formula, symmetry, case, measured, theory, result
orthorhombic BaNb2F11, "Ibam, no. 72", -, -, r2SCAN, enthalpy of formation -3.52 eV/atom
monoclinic Zr2SeS2 (10-1) surface, "C2/m, no. 12", -, -, r2SCAN, surface energy 0.51 J/m²
Hf3CO2, Immm, -, -, r2SCAN, lowest optical-branch frequency at the BZ center (negative for an imaginary mode) 85.33 1/cm
tetragonal MgZnTe2, "P-4m2, no. 115", -, -, r2SCAN+rVV10, bulk elastic modulus 45 GPa
BaTm2Te4, Pnma, -, volume 34.16 Å³/atom (diffraction), r2SCAN+rVV10, average volume per atom 34.3 A^3/atom
monoclinic KOH, "P2_1/c, no. 14", -, -, r2SCAN, bulk elastic modulus 30 GPa
monoclinic Ca2AsPO7, "Cm, no. 8", holes in the valence band, -, r2SCAN + SOC, largest ratio of power factor to scattering time at room temperature 6.5 ×10¹⁰ W/(m K² s); largest ratio of power factor to scattering time at 600 K 8.0 ×10¹⁰ W/(m K² s); largest ratio of power factor to scattering time at 900 K 8.6 ×10¹⁰ W/(m K² s)
orthorhombic LaSe2, "Immm, no. 71", "biaxial ε_∥ = +0.75%, (010) plane", -, r2SCAN, cell parameter a 4.392 angstrom; length of lattice vector b 5.849 angstrom; unit cell dimension c 14.07 angstrom; density 5.456 g/cc; average distance from each atom to its closest neighbor 2.763 angstrom; distance from lanthanum to the closest atom in its first coordination shell 2.953 angstrom
PbCdSTe, R3m, -, -, PBEsol, electron effective mass m* 0.35 m₀
Zr2V3Ru, P63/mmc, "Ru and V on each other's sites, charge: 0", -, r2SCAN, formation energy of a pair of neighbouring anti-site defects 0.39 eV
Bi2Te2Se, Immm, -, "Bi2Te2Se (R-3m): formation enthalpy -101.6 kJ/mol (powder, 298 K, EMF of concentration cells)", LDA, enthalpy of formation -0.13 eV/atom
monoclinic ZrSe3 (10-3) surface, "P2_1/m, no. 11", -, -, r2SCAN+rVV10, surface energy 0.33 J/m²